DFT results

crystal & symmetry & system & observed & theory & remark & result \\
\hline
orthorhombic AlCuTeS & I212121 & for T = 300 K & - & DFT-r2SCAN & - & frequency below which heat is carried (50%) 36 cm-1; frequency below which heat is carried (90%) 55 cm-1 \\
orthorhombic Sn2GaPd8 & Immm & - & - & DFT-r2SCAN & - & permittivity at 633 nm (ε1) -7.5; permittivity at 633 nm (ε2) 15 \\
F-43m AlSb(100) on I4/mmm BaO2(001) & - & - & - & r2SCAN+rVV10 & - & work of separation 1.89 J/m²; shortest distance across 1.73 Å; interface dipole 0.95 eV \\
rhombohedral MgTlF3 & R-3m & - & - & a hybrid's calculation of manganese's light (HSE06 ΔSCF on r2SCAN+U's structure, scaled to measurement) & - & energy of Mn²⁺'s emission 2.24 eV \\
BiScS3 & P21/m & - & - & DFT-r2SCAN & - & lowest optical phonon at the zone centre (negative if imaginary) 43.36 cm⁻¹; mean lattice thermal conductivity at 300 K 3.121 W/(m K); mean lattice thermal conductivity at 300 K with a single isotope of each element 3.127 W/(m K) \\
tetragonal Ag2RbCsBr4 & P4/mmm & - & - & DFT-HSE06 & - & calculated least direct gap 2.55 eV; calculated band gap with spin-orbit coupling 1.31 eV \\
SrCaS2 & Fd-3m & - & - & DFT-r2SCAN & - & shear modulus 38 GPa; Young's modulus 94 GPa \\
orthorhombic C10H10AgClN4O4S & P21212 & - & - & r2SCAN+rVV10 shifted to the HSE06 gap & - & refractive index at 589 nm (along a) 1.80; refractive index at 589 nm (along b) 1.79; refractive index at 589 nm (along c) 1.88 \\
orthorhombic Pd4GeP & Pnma & - & - & DFT-r2SCAN & - & mean Bader charge (Pd) -0.09 e; mean Bader charge (Ge) 0.41 e; mean Bader charge (P) -0.04 e \\
orthorhombic LiCsI2 & Immm & (001) face, thickness t = 8.6 Å & - & DFT-PBEsol & - & surface electron affinity 2.12 eV \\
Rh2Pd3 & R-3m & - & - & DFT-r2SCAN & - & hydrostatic bulk modulus 210 GPa \\
orthorhombic Si2CGe & Pmm2 & -0.75% axial strain in the [010] direction & - & GFN1-xTB (tight binding) & - & density of states within about 0.2 eV of the Fermi level 0.107 states/eV per atom; energy relative to the unstrained cell 0.321 meV/atom; uniaxial stress, positive in tension -0.953 GPa \\
cubic Cu4PdHf & F-43m & - & - & DFT-r2SCAN & - & volume 13.3 Å³ per atom \\
monoclinic Ir2Ti & C2/m & - & - & DFT-r2SCAN & - & formation energy -0.81 eV per atom \\
tetragonal Pd2BaAs2 & P4/mmm & - & - & DFT-r2SCAN & - & root mean square Fermi speed 0.79 ×10⁶ m/s; coupling weighted logarithmic mean phonon energy 9.5 meV; coupling weighted root mean square phonon energy 13 meV; lambda times mean square phonon energy 70 meV²; phonon energy below which half of lambda lies 8.7 meV; highest phonon energy 29 meV \\
rhombohedral InCdSbTe & R3m & Te on the Sb site (Te_Sb), growth conditions giving the lowest defect formation energy & - & r2SCAN+rVV10 with HSE06 band edges & - & formation energy with Fermi level at valence band top (charge +1) -0.32 eV; formation energy with Fermi level at valence band top (charge 0) 0.49 eV \\
orthorhombic Ga3InPAs3 & Pmm2 & - & - & PET-OMat-S (machine-learned potential) & - & formation energy -0.30 eV per atom \\
Pd(100) on a Bi2O2Se(112) substrate, lattice match 2 & - & - & - & r2SCAN+rVV10 & this method failed a lab check: work of separation & work of separation 1.84 J/m² \\
triclinic BiB3S6 & P1 & - & - & r2SCAN shifted to the HSE06 gap & - & refractive index at long wavelengths 2.83; electronic permittivity 8.04; refractive index at 589 nm 3.31; birefringence at long wavelengths 0.196; birefringence at 589 nm 0.610; onset of direct absorption at 1 per μm 2.06 eV \\
orthorhombic CaP4O11 & Cmce & H interstitial defect (H_i), growth conditions giving the lowest defect formation energy & - & r2SCAN with HSE06 band edges & - & formation energy with Fermi level in mid gap 1.47 eV \\
tetragonal CrMo3W4 & P4/mmm & - & - & DFT-r2SCAN & - & density 14.6 g/cm³ \\
trigonal AlFeKH6 & P312 & - & - & DFT-r2SCAN & - & nearest neighbours (Fe–H) 1.58 Å; nearest neighbours (Al–H) 1.79 Å; nearest neighbours (K–H) 2.49 Å \\
monoclinic Pt2Pd5Fe5 & C2/m & - & - & DFT-r2SCAN & - & nearest neighbours (Fe–Fe) 2.46 Å; nearest neighbours (Fe–Pt) 2.51 Å; nearest neighbours (Fe–Pd) 2.57 Å \\
Ce2RuZn4 & P4/nmm & - & - & DFT-r2SCAN & - & electrons per atom (filled shells, Zn 3d) 9.9; band centre from the Fermi level (filled shells, Zn 3d) -7.64 eV \\
monoclinic Ta2O5 & C2/m & pressurized to 12 GPa & Ta2O5 (Amm2) at ambient pressure: band gap = 4.0 eV (powder, diffuse reflectance) & TPSSh & - & calculated smallest direct gap 3.118 eV; median energy of the optical transitions 8.268 eV \\
orthorhombic CrMo2 & Cmcm & - & - & DFT-r2SCAN & - & mean Bader basin volume (Mo) 15.9 Å³; mean Bader basin volume (Cr) 11.7 Å³ \\
triclinic C21H44LiN3Si2 & P1 & - & - & r2SCAN+rVV10 & - & electrons per atom (filled shells, Si 3p) 1.4; band centre from the valence band top (filled shells, Si 3p) -3.13 eV; electrons per atom (filled shells, C 2p) 3.1; band centre from the valence band top (filled shells, C 2p) -5.21 eV; electrons per atom (filled shells, N 2p) 3.9; band centre from the valence band top (filled shells, N 2p) -3.54 eV \\
cubic MnCrAs & F-43m & - & - & DFT-r2SCAN & - & unscreened plasma energy of free electrons 4.37 eV; lowest plasmon 16.12 eV; sunlight absorbed by an opaque piece 54 %; daylight through a 10 nm film 36 %; mean interband ε2 from 800 to 2500 nm 12 \\
tetragonal Tl2NaPSe4 & I-42m & - & - & r2SCAN+rVV10 shifted to the HSE06 gap & - & refractive index at long wavelengths 2.74; electronic permittivity 7.52; refractive index at 589 nm 3.16; birefringence at long wavelengths 0.146; birefringence at 589 nm 0.255; onset of direct absorption at 1 per μm 1.93 eV \\
monoclinic Ce2I3Br2 & C2/m & - & - & r2SCAN+U & - & site moments (Ce) 1.38 μB \\
trigonal W2TlRb3S8 & P-3m1 & - & - & r2SCAN+rVV10 & - & energy above hull 72 meV/atom; cohesive energy 4.25 eV/atom; density 4.09 g/cm³; formation energy with spin-orbit coupling -0.931 eV/atom \\
tetragonal Ga4Ir3Ru & I4/mmm & - & - & DFT-r2SCAN & - & mean interband ε2 from 800 to 2500 nm 15 \\